First-principles data

Compound, Space group, System, Functional, Remark, Result, experiment
Pa2Pd3Ge4, P-1, -, r²SCAN, -, largest atomic moment 0.79 μB; magnetisation 0.00 T; size of the spin polarisation at Fermi level 0.0 %, -
SbSe2Br7, P-1, -, r2SCAN+D4, -, volume 34.1 Å³ per atom, -
ZrGa3, Pm-3m, -, r²SCAN, -, resistivity at 300 K 13.8 μΩ cm, -
auricupride (Cu3Au), -, "(111)-oriented surface, 8.6 Å film", WC, "doubtful: the k-mesh, or the interpolation on it, may be too coarse", work function 5.11 eV, -
AuBr, Cmcm, -, PBEsol, -, volume 21.9 Å³ per atom, AuBr (I41/amd): volume 27.85 Å³/atom (diffraction)
ScInN2, R3m, -, PBEsol, -, lattice constant a 3.487 Å; lattice constant c 16.88 Å; density 5.264 g/cm³; mean distance to the nearest neighbour 2.102 Å; shortest distance from N to its first shell of neighbours 2.074 Å; longest distance from N to its first shell of neighbours 2.170 Å, -
WOsGe, Pnma, -, r²SCAN, -, density 16.59 g/cm³; energy above competing phases 313 meV/atom; cohesive energy 6.38 eV/atom; states at Fermi level 0.49 per eV per atom, -
Pt2SeBr2, C2/c, -, r²SCAN, -, electronic permittivity by r2SCAN 8.72, -
Hg2AuSbF6, R-3, -, "r2SCAN+rVV10, for the best-conducting or the mean polarisation", -, energy of the lowest plasmon for the best-conducting or the mean polarisation 3.25 eV, -
ThSiF8, Amm2, -, r2SCAN+rVV10, -, shear modulus 20.5 GPa; Young's modulus 54.2 GPa, -
Co3RuP2, Pmn21, -, r2SCAN+rVV10, -, energy of formation -0.47 eV per atom, -
Li2TbTl, Fm-3m, "temperature: 300, doping: 20", PBEsol, 4f levels left out, conductivity mass with 10²⁰ electrons per cm³ at 300 K 0.37 mₑ; complexity factor with 10²⁰ electrons per cm³ at 300 K 9.8; conductivity mass with 10²⁰ holes per cm³ at 300 K 0.43 mₑ; complexity factor with 10²⁰ holes per cm³ at 300 K 3.7, -
BaCa2As2, P-3m1, -, r²SCAN, -, electronic permittivity by r2SCAN 6.46, -
vanadium(IV) selenide, P-3m1, "2D slab, 1 layer", PBE+D3(BJ), -, cleavage energy 0.60 J/m², -
C6H9PN2, Cm, -, r2SCAN+D4, -, density 0.94 g/cm³; energy above competing phases 287 meV/atom, -
CrAu4, I4/m, -, r²SCAN, -, density 16.35 g/cm³; energy above competing phases -10 meV/atom; cohesive energy 3.52 eV/atom; states at Fermi level 0.25 per eV per atom, -